Calculated properties

## K2FeO4 (C2/m), double counting: following, kelvin: 1200
PBEsol+DMFT at 1200 K, paramagnetic results
calculated paramagnetic-phase band gap from dynamical mean-field theory: 0.6 eV
largest persistent on-site moment along one axis in the paramagnetic DMFT solution: 1.6 Bohr magnetons
max. local √⟨m_z²⟩ (DMFT): 2.20 Bohr magnetons

## Na2Ni12As7 (P-6, no. 174), double counting: fixed, kelvin: 600
PBEsol+DMFT at 600 K with a fixed double counting, paramagnetic results
calculated paramagnetic-phase band gap from dynamical mean-field theory: 0.0 eV
effective mass enhancement from dynamical mean-field theory: 1.3
γ_DMFT per f.u.: 33.3 mJ/(mol K²)
largest persistent on-site moment along one axis in the paramagnetic DMFT solution: 0.1 Bohr magnetons
max. local √⟨m_z²⟩ (DMFT): 1.01 Bohr magnetons

## CaMnInO4 (C2, no. 5), double counting: following, kelvin: 600
PBEsol+DMFT at 600 K, paramagnetic results
calculated paramagnetic-phase band gap from dynamical mean-field theory: 1.8 eV
largest persistent on-site moment along one axis in the paramagnetic DMFT solution: 3.9 Bohr magnetons
max. local √⟨m_z²⟩ (DMFT): 4.00 Bohr magnetons

## wurtzite MnO (P63mc), double counting: following, kelvin: 600
PBEsol+DMFT at 600 K, paramagnetic results
calculated paramagnetic-phase band gap from dynamical mean-field theory: 2.3 eV
largest persistent on-site moment along one axis in the paramagnetic DMFT solution: 4.8 Bohr magnetons
max. local √⟨m_z²⟩ (DMFT): 4.83 Bohr magnetons
experiment: MnO (Fm-3m): band gap = 3.9 eV

## KFe2S2 (I4/mmm, no. 139), double counting: fixed, kelvin: 600
PBEsol+DMFT at 600 K with a fixed double counting, paramagnetic results
calculated paramagnetic-phase band gap from dynamical mean-field theory: 0.0 eV
largest persistent on-site moment along one axis in the paramagnetic DMFT solution: 2.7 Bohr magnetons
max. local √⟨m_z²⟩ (DMFT): 2.89 Bohr magnetons

## MnNi6AlH (F-43m, no. 216), double counting: fixed, kelvin: 600
PBEsol+DMFT at 600 K with a fixed double counting, paramagnetic results
calculated paramagnetic-phase band gap from dynamical mean-field theory: 0.0 eV
largest persistent on-site moment along one axis in the paramagnetic DMFT solution: 3.6 Bohr magnetons
max. local √⟨m_z²⟩ (DMFT): 3.76 Bohr magnetons

## Gd2MnFeC4 (Amm2, no. 38), double counting: fixed, kelvin: 600
PBEsol+DMFT at 600 K with a fixed double counting, paramagnetic results
calculated paramagnetic-phase band gap from dynamical mean-field theory: 0.0 eV
long-lived local magnetic moment (DMFT): 2.0 Bohr magnetons
DMFT local moment μ_loc (instantaneous): 2.65 Bohr magnetons

## YMnBr (P-3m1, no. 164), double counting: following, kelvin: 600
PBEsol+DMFT at 600 K, paramagnetic results
calculated paramagnetic-phase band gap from dynamical mean-field theory: 0.0 eV
effective mass enhancement from dynamical mean-field theory: 1.4
γ_DMFT per f.u.: 4.8 mJ/(mol K²)
largest persistent on-site moment along one axis in the paramagnetic DMFT solution: 0.4 Bohr magnetons
max. local √⟨m_z²⟩ (DMFT): 2.16 Bohr magnetons

## MnCoP (Pnma), double counting: fixed, kelvin: 600
PBEsol+DMFT at 600 K with a fixed double counting, paramagnetic results
calculated paramagnetic-phase band gap from dynamical mean-field theory: 0.0 eV
largest persistent on-site moment along one axis in the paramagnetic DMFT solution: 2.7 Bohr magnetons
max. local √⟨m_z²⟩ (DMFT): 3.07 Bohr magnetons

## CoHf(BO3)2 (R-3), double counting: following, kelvin: 1200
PBEsol+DMFT at 1200 K, paramagnetic results
calculated paramagnetic-phase band gap from dynamical mean-field theory: 4.8 eV
largest persistent on-site moment along one axis in the paramagnetic DMFT solution: 2.9 Bohr magnetons
max. local √⟨m_z²⟩ (DMFT): 2.91 Bohr magnetons

## TiMn6Ge6 (P6/mmm, no. 191), double counting: fixed, kelvin: 600
PBEsol+DMFT at 600 K with a fixed double counting, paramagnetic results
calculated paramagnetic-phase band gap from dynamical mean-field theory: 0.0 eV
largest persistent on-site moment along one axis in the paramagnetic DMFT solution: 1.9 Bohr magnetons
max. local √⟨m_z²⟩ (DMFT): 2.57 Bohr magnetons

## TiMn2 (P63/mmc, no. 194), double counting: fixed, kelvin: 600
PBEsol+DMFT at 600 K with a fixed double counting, paramagnetic results
calculated paramagnetic-phase band gap from dynamical mean-field theory: 0.0 eV
effective mass enhancement from dynamical mean-field theory: 1.4
γ_DMFT per f.u.: 13.3 mJ/(mol K²)
largest persistent on-site moment along one axis in the paramagnetic DMFT solution: 0.5 Bohr magnetons
max. local √⟨m_z²⟩ (DMFT): 2.05 Bohr magnetons